r²SCAN gives tetragonal silicon disulfide (SiS2) [#122] a directionally averaged linear coefficient of thermal expansion (CTE) at room temperature of 8.995 ppm/K, an average Grüneisen parameter at room temperature of 0.512, an isobaric heat capacity at room temperature of 61.05 J/(mol K) and a S(298.15 K) of 68.37 J/(mol K). Measurements on SiS2 (Ibam) find a heat capacity of 77.5 J/(mol K) (298 K) and a standard entropy of 80.3 J/(mol K) (298 K).

PBEsol gives BaMgGe [#216] a directionally averaged linear coefficient of thermal expansion (CTE) at room temperature of 17.05 ppm/K, an average Grüneisen parameter at room temperature of 1.376, an isobaric heat capacity at room temperature of 73.80 J/(mol K) and a S(298.15 K) of 121.62 J/(mol K).

PET-OMAD-S (machine-learned potential) gives ε-hafnium dihydride (HfH2) a directionally averaged linear coefficient of thermal expansion (CTE) at room temperature of 5.627 ppm/K, an average Grüneisen parameter at room temperature of 1.318, an isobaric heat capacity at room temperature of 30.24 J/(mol K) and a S(298.15 K) of 41.97 J/(mol K).

PBEsol gives Co3AlGa2 [#164] a directionally averaged linear coefficient of thermal expansion (CTE) at room temperature of 10.68 ppm/K, an average Grüneisen parameter at room temperature of 1.916, an isobaric heat capacity at room temperature of 140.04 J/(mol K) and a S(298.15 K) of 159.18 J/(mol K).

r²SCAN gives cubic titanium disulfide (TiS2) a directionally averaged linear coefficient of thermal expansion (CTE) at room temperature of 16.03 ppm/K, an average Grüneisen parameter at room temperature of 1.390, an isobaric heat capacity at room temperature of 67.98 J/(mol K) and a S(298.15 K) of 77.91 J/(mol K). In the lab, TiS2 (C6 (CdI2 type), P-3m1) shows a linear thermal expansion coefficient of 9.6 10⁻⁶/K (along a, 298 K, near-stoichiometric, slightly Ti-rich). In the lab, TiS2 (P-3m1) shows a heat capacity of 67.9 J/(mol K) (298.15 K). In the lab, TiS2 (α, P-3m1) shows a standard entropy of 18.73 cal/(mol K) (298 K).

r²SCAN gives wakefieldite (yttrium orthovanadate) (YVO4) a directionally averaged linear coefficient of thermal expansion (CTE) at room temperature of 3.814 ppm/K, an average Grüneisen parameter at room temperature of 0.691, an isobaric heat capacity at room temperature of 110.76 J/(mol K) and a S(298.15 K) of 113.04 J/(mol K). When it is measured, the linear thermal expansion coefficient is 7.3 10⁻⁶/K and the heat capacity is 115 J/(mol K) (zircon, 298 K).

PBEsol gives NiRhSi4 [P4/mmm] a directionally averaged linear coefficient of thermal expansion (CTE) at room temperature of 8.265 ppm/K, an average Grüneisen parameter at room temperature of 1.647, an isobaric heat capacity at room temperature of 131.94 J/(mol K) and a S(298.15 K) of 136.20 J/(mol K).

PBEsol predicts that Y3AlN [#221] has a directionally averaged linear coefficient of thermal expansion (CTE) at room temperature of 7.808 ppm/K, an average Grüneisen parameter at room temperature of 1.246, an isobaric heat capacity at room temperature of 114.75 J/(mol K) and a S(298.15 K) of 147.20 J/(mol K).

PET-OMAD-S (machine-learned potential) predicts that γ-CuI [F-43m] (at 1 GPa) has a directionally averaged linear coefficient of thermal expansion (CTE) at room temperature of 9.621 ppm/K, an average Grüneisen parameter at room temperature of 1.000, an isobaric heat capacity at room temperature of 48.88 J/(mol K) and a S(298.15 K) of 88.72 J/(mol K). Measurements on CuI (F-43m) at ambient pressure find a linear thermal expansion coefficient of 19.2 10⁻⁶/K and a standard entropy of 96.7 J/(mol K) (298 K). Measurements on CuI (zincblende, F-43m) at ambient pressure find a heat capacity of 54 J/(mol K).

PET-OMAD-S (machine-learned potential) gives rutile tin dioxide (SnO2) a directionally averaged linear coefficient of thermal expansion (CTE) at room temperature of 3.976 ppm/K, an average Grüneisen parameter at room temperature of 0.828, an isobaric heat capacity at room temperature of 56.88 J/(mol K) and a S(298.15 K) of 55.92 J/(mol K). Measurements on it find a linear thermal expansion coefficient of 4.19 10⁻⁶/K (tetragonal, 298 to 1273 K), a Grüneisen parameter of 0.892 (rutile, 298 K, thermodynamic, from measured expansion, bulk modulus and heat capacity), a heat capacity of 52.6 J/(mol K) (tetragonal, 298 K) and a standard entropy of 49 J/(mol K) (298 K).

PET-OMAD-S (machine-learned potential) predicts that diindium pentatelluride (In2Te5) [#87] has a directionally averaged linear coefficient of thermal expansion (CTE) at room temperature of 14.87 ppm/K, a basal-plane linear expansion coefficient α⊥ at room temperature of 9.510 ppm/K, an αc at room temperature of 25.58 ppm/K, an average Grüneisen parameter at room temperature of 0.837, an isobaric heat capacity at room temperature of 172.55 J/(mol K) and a S(298.15 K) of 331.45 J/(mol K).

PBEsol gives PdSn2 [#225] a directionally averaged linear coefficient of thermal expansion (CTE) at room temperature of 13.38 ppm/K, an average Grüneisen parameter at room temperature of 2.020, an isobaric heat capacity at room temperature of 75.51 J/(mol K) and a S(298.15 K) of 126.99 J/(mol K).

r²SCAN gives SnPt3O8 [#12] a directionally averaged linear coefficient of thermal expansion (CTE) at room temperature of 5.051 ppm/K, an average Grüneisen parameter at room temperature of 1.224, an isobaric heat capacity at room temperature of 214.3 J/(mol K) and a S(298.15 K) of 201.8 J/(mol K).

PET-OMAD-S (machine-learned potential) predicts that rhodium metal (Rh) has a directionally averaged linear coefficient of thermal expansion (CTE) at room temperature of 8.422 ppm/K, an average Grüneisen parameter at room temperature of 2.409, an isobaric heat capacity at room temperature of 23.83 J/(mol K) and a S(298.15 K) of 29.74 J/(mol K). Experiment gives Rh (Fm-3m) a linear thermal expansion coefficient of 8.5 10⁻⁶/K (electrodeposit), a Grüneisen parameter of 2.23, a heat capacity of 25 J/(mol K) (at STP) and a standard entropy of 31.54 J/(mol K) (fcc, 298.15 K).

PET-OMAD-S (machine-learned potential) gives zinc-blende CdTe [F-43m] (at 1 GPa) a directionally averaged linear coefficient of thermal expansion (CTE) at room temperature of 3.936 ppm/K, an average Grüneisen parameter at room temperature of 0.436, an isobaric heat capacity at room temperature of 48.68 J/(mol K) and a S(298.15 K) of 94.24 J/(mol K). Measurements on CdTe (F-43m) at ambient pressure find a linear thermal expansion coefficient of 4.9 10⁻⁶/K (300 K), a Grüneisen parameter of 0.52 (high-temperature value, thermal expansion) and a standard entropy of 100.4 J/(mol K) (298 K). Measurements on CdTe (cubic, F-43m) at ambient pressure find a heat capacity of 50.4 J/(mol K).

PBEsol predicts that platinum diarsenide (PtAs2) [#205] has a directionally averaged linear coefficient of thermal expansion (CTE) at room temperature of 6.655 ppm/K, an average Grüneisen parameter at room temperature of 1.456, an isobaric heat capacity at room temperature of 69.87 J/(mol K) and a S(298.15 K) of 89.13 J/(mol K).

PBEsol predicts that pyrite-type palladium diarsenide (PdAs2) has a directionally averaged linear coefficient of thermal expansion (CTE) at room temperature of 8.975 ppm/K, an average Grüneisen parameter at room temperature of 1.606, an isobaric heat capacity at room temperature of 71.16 J/(mol K) and a S(298.15 K) of 92.55 J/(mol K).

r²SCAN gives rhodium aluminide (RhAl) [#123] a directionally averaged linear coefficient of thermal expansion (CTE) at room temperature of 8.286 ppm/K, an average Grüneisen parameter at room temperature of 1.911, an isobaric heat capacity at room temperature of 45.30 J/(mol K) and a S(298.15 K) of 49.34 J/(mol K).

PBEsol predicts that AuIn2 [#225] has a directionally averaged linear coefficient of thermal expansion (CTE) at room temperature of 18.23 ppm/K, an average Grüneisen parameter at room temperature of 2.141, an isobaric heat capacity at room temperature of 76.71 J/(mol K) and a S(298.15 K) of 140.01 J/(mol K).

PET-OMAD-S (machine-learned potential) gives CsCl-type YAg a directionally averaged linear coefficient of thermal expansion (CTE) at room temperature of 16.63 ppm/K, an average Grüneisen parameter at room temperature of 1.913, an isobaric heat capacity at room temperature of 50.26 J/(mol K) and a S(298.15 K) of 91.10 J/(mol K).

PBEsol predicts that B3 magnesium oxide (MgO) has a directionally averaged linear coefficient of thermal expansion (CTE) at room temperature of 5.241 ppm/K, an average Grüneisen parameter at room temperature of 0.759, an isobaric heat capacity at room temperature of 36.62 J/(mol K) and a S(298.15 K) of 29.92 J/(mol K). In the lab, MgO (Fm-3m) shows a linear thermal expansion coefficient of 11 10⁻⁶/K (polycrystal, 293 K), a Grüneisen parameter of 1.55 and a standard entropy of 26.94 J/(mol K) (298.15 K). In the lab, MgO (phase not stated) shows a heat capacity of 37.2 J/(mol K) (298 K, fused, 99.9% pure).

r²SCAN gives cooperite (platinum(II) sulfide) (PtS) a directionally averaged linear coefficient of thermal expansion (CTE) at room temperature of 3.901 ppm/K, an average Grüneisen parameter at room temperature of 0.830, an isobaric heat capacity at room temperature of 43.32 J/(mol K) and a S(298.15 K) of 55.96 J/(mol K). As measured, PtS (P42/mmc) has a heat capacity of 43.4 J/(mol K) (298.15 K) and a standard entropy of 55.06 J/(mol K) (298.15 K, third-law entropy from heat capacity).

PET-OMAD-S (machine-learned potential) predicts that TiSiO4 [I41/amd] has a directionally averaged linear coefficient of thermal expansion (CTE) at room temperature of 4.058 ppm/K, an average Grüneisen parameter at room temperature of 0.962, an isobaric heat capacity at room temperature of 100.62 J/(mol K) and a S(298.15 K) of 83.10 J/(mol K).

PET-OMAD-S (machine-learned potential) gives AgAl [#59] a directionally averaged linear coefficient of thermal expansion (CTE) at room temperature of 15.46 ppm/K, an average Grüneisen parameter at room temperature of 1.872, an isobaric heat capacity at room temperature of 48.06 J/(mol K) and a S(298.15 K) of 67.36 J/(mol K).